PET-OMAD-S (machine-learned potential) predicts that Pd<sub>2</sub>ZrSi<sub>2</sub> [I4/mmm] has a bulk modulus of 167 GPa.
PBEsol gives TiNaKRbOF<sub>5</sub> [Imm2] a bulk modulus of 44 GPa.
r²SCAN predicts that Ti2CoIr [P4/mmm] has a bulk modulus of 202 GPa.
r²SCAN gives In<sub>2</sub>Y<sub>6</sub>O [Fm-3m] a bulk modulus of 65 GPa.
r²SCAN gives Mo<sub>2</sub>TmNaO<sub>8</sub> [P4/nnc] a bulk modulus of 64 GPa.
PBE+D3 gives rock-salt CaTe [Fm-3m] a bulk modulus of 41 GPa. In experiments on CaTe (Fm-3m), the bulk modulus is 41.8 GPa (high-pressure X-ray diffraction).
r²SCAN predicts that Al<sub>3</sub>YO<sub>6</sub> [C2/c] has a bulk modulus of 171 GPa.
r²SCAN predicts that NbWMo6 [P4/mmm] has a bulk modulus of 265 GPa.